[r2SCAN+D4] YBr in C2/m, monoclinic: density = 4.84 g/cm³, energy above competing phases = 63 meV/atom, states at Fermi level = 0.38 per eV per atom
[r2SCAN] Nb in Im-3m: electron-phonon coupling constant λ = 1.580, electrons' mean free path at 300 K = 2.399 nm; vs experiment: electron–phonon coupling constant 1.04 (bcc, tunnelling, proximity electron tunneling spectroscopy)
[r2SCAN] CoBe2 in Cmcm, orthorhombic, no spin: volume = 8.3 Å³/atom
[r2SCAN] RuIrCuAl in P4mm, tetragonal (remark: without LO-TO splitting): highest zone-center phonon frequency = 337 cm-1
[LDA] B1 CdO(001), 7.1 Å film (remark: doubtful): work function = 5.30 eV
[PET-OMAD-S (machine-learned potential)] scheelite-type PbMoO4 (remark: without LO-TO splitting): highest zone-center phonon frequency = 848 cm-1; vs experiment: highest zone-centre phonon 866 cm⁻¹ (powder, Raman)
[HSE06] Cs2PbSnTe4 in I-42m, tetragonal: calculated least direct gap = 1.85 eV
[PET-OMat-S+D3(BJ) (machine-learned potential)] Sb6STe8 in C2/m, monoclinic, 2D slab, 1 layer: cleavage energy = 0.38 J/m2
[r2SCAN] cubic BaSnO3: density = 7.16 g/cm³, energy above competing phases = -36 meV/atom, cohesive energy = 5.23 eV/atom; vs experiment: density 7.24 g/cm³ (cubic, 298 K)
[LDA] AuBiIn in F-43m: volume = 25.2 Å³/atom
[PBEsol] YZnPb in F-43m: density of states within about 0.2 eV of the Fermi level = 0.606 states/eV per atom, mean Fermi velocity = 5.697 10⁵ m/s, shear modulus (Hill average) = 16.37 GPa, Young's modulus (Hill average) = 44.86 GPa, elastic constant C11 = 92.85 GPa, elastic constant C12 = 40.09 GPa
[LDA] CdMnCl4 in C2/m, monoclinic, 2D slab, 2 layers: cleavage energy = 0.14 J/m2
[r2SCAN] anti-CdI2-type Ta2C, at 3 GPa: calculated band gap = 0.00 eV; vs experiment: Ta2C (P-3m1) at ambient pressure: band gap 0 eV (a metal, no gap)
[r2SCAN] CaPaNi2P2 in P-3m1, trigonal: net magnetic moment = 0.00 μB/atom
[PET-OMAD-S (machine-learned potential)] KAgCl2 in P4/mmm, tetragonal: volume = 24.6 Å³/atom
[PBEsol] Sc2MoC2N in P63/mmc, hexagonal: phonon-limited resistivity at 300 K = 135.0 μΩ cm